{"compound": "fluorite-type mercuric fluoride", "method": "DFT (PBE)", "computed direct band gap [eV]": 0.902}
{"compound": "scandium indium nitride ScInN2", "space_group": "#160", "system": "ε_[11-20] = +1.5%, uniaxial", "method": "DFT (PBE)", "energy difference ΔE with respect to the unstrained lattice [meV/atom]": 1.393, "applied uniaxial stress (σ > 0 for tension) [GPa]": 1.998}
{"compound": "germanium disulfide (10-11)", "space_group": "#154", "system": "8.0 Å slab", "method": "hybrid DFT (HSE06)", "computed direct band gap [eV]": 1.615}
{"compound": "Hf3TiN4", "space_group": "Pm-3m", "method": "DFT (PBEsol)", "formation energy [eV per atom]": -1.87}
{"compound": "B2PSb", "space_group": "#115", "method": "DFT (PBEsol)", "lowest ω_opt(Γ) (< 0 if imaginary) [cm-1]": 200.4, "average κL at room temperature [W/m-K]": 189.0, "in-plane (⊥ c) lattice thermal conductivity at room temperature [W/m-K]": 215.1, "phonon thermal conductivity along the c-axis at room temperature [W/m-K]": 136.8, "κl,avg (300 K, no isotope scattering) [W/m-K]": 247.3}
{"compound": "potassium copper phosphide KCu4P2", "space_group": "#166", "method": "DFT (PBE)", "magnetization M [μB/atom]": 0.00}
{"compound": "Ba-Tl-Ga compound Ba2Tl3Ga", "space_group": "#11", "method": "DFT (r2SCAN)", "magnetization M [μB/atom]": 0.00}
{"compound": "lanthanum copper tin sulfide LaCuSnS3", "space_group": "#63", "method": "DFT (r2SCAN)", "atomic volume [Å³/atom]": 22.5}
{"compound": "W2Al3", "space_group": "I4/mmm", "method": "DFT (LDA)", "lowest ω_opt(Γ) (< 0 if imaginary) [cm-1]": 113.8}
{"compound": "lithium nickel tin oxide Li2NiSnO4", "space_group": "#10", "method": "r2SCAN+U", "ρ [g/cm^3]": 5.43, "energy relative to competing phases [meV/atom]": 20}
{"compound": "2-nm ZrN containing Cl-doped Σ5(210) grain boundaries", "method": "DFT (PBE)", "solution energy of copper [eV]": 0.866, "copper migration energy [eV]": 1.17}
{"compound": "PZO", "space_group": "#62", "method": "DFT (r2SCAN)", "computed direct band gap [eV]": 3.127}
{"compound": "GaN: GaN with 1 O and 3 H added, and 1 Ga and 1 N removed, in charge state +1, structure fb8a50", "method": "PBEsol", "E − E_start [eV]": -0.75}
{"compound": "Ba-Al-Ga compound BaAlGa", "space_group": "#187", "method": "DFT (r2SCAN)", "θD^el [K]": 270.7}
{"compound": "Cs-Bi compound CsBi2", "space_group": "#227", "method": "DFT (PBEsol)", "lowest ω_opt(Γ) (< 0 if imaginary) [cm-1]": 48.55}
{"compound": "Ag2In3", "space_group": "P-3m1", "system": "(10-10) surface, 12.2 Å film", "method": "AM05", "average DOS within approximately ±0.2 eV of the Fermi level [states/eV per atom]": 0.476}
{"compound": "Ge2STe", "space_group": "#160", "system": "ε_biax = +1% in the (0001) plane, all other strains zero", "method": "GLLB-SC", "electron effective mass m* [m0]": 0.32}
{"compound": "rubidium sodium beryllium fluoride Rb3NaBe2F8", "space_group": "#164", "method": "DFT (r2SCAN)", "magnetization M [μB/atom]": 0.00}
{"compound": "RbCeON", "space_group": "#160", "system": "temperature: 300", "method": "Boltzmann equation in PET-OMat (on a structure that the potential relaxed and DFT didn't)", "mean LTC at room temperature (phonon Boltzmann equation, machine-learned force field) [W/m-K]": 4.20, "highest principal lattice thermal conductivity at room temperature from the Peierls–Boltzmann equation with a machine-learned force field [W/m-K]": 5.00, "lowest principal lattice thermal conductivity (LTC) at room temperature from a phonon BTE calculation with a machine learning potential (MLP) [W/m-K]": 2.60, "max/min LTC anisotropy at room temperature (MLIP-BTE)": 1.94, "mean phonon thermal conductivity κph at room temperature for isotopically pure material (Boltzmann transport, machine-learned force field) [W/m-K]": 4.20, "mean frequency-normalised phonon linewidth at room temperature from MLIP-based Boltzmann transport [%]": 3.5}
{"compound": "RbHgBr3", "space_group": "Pnma", "method": "r2SCAN+rVV10", "atomic volume [Å³/atom]": 33.2}
{"compound": "LiBO2", "space_group": "R3", "expt.": "LiBO2 (P21/c): optical gap = 7.56 eV (vacuum-UV transmission cutoff)", "method": "hybrid DFT (HSE06)", "computed direct band gap [eV]": 7.05}
{"compound": "scandium copper silicide ScCu2Si2", "space_group": "#139", "method": "DFT (LDA)", "atomic volume [Å³/atom]": 13.9}
{"compound": "tantalum molybdenum carbide TaMoC2", "space_group": "#164", "method": "PET-OMAD-S (machine-learned potential)", "formation energy [eV per atom]": -0.20}
{"compound": "B2 rhodium aluminide", "space_group": "#221", "method": "revPBE", "atomic volume [Å³/atom]": 13.7}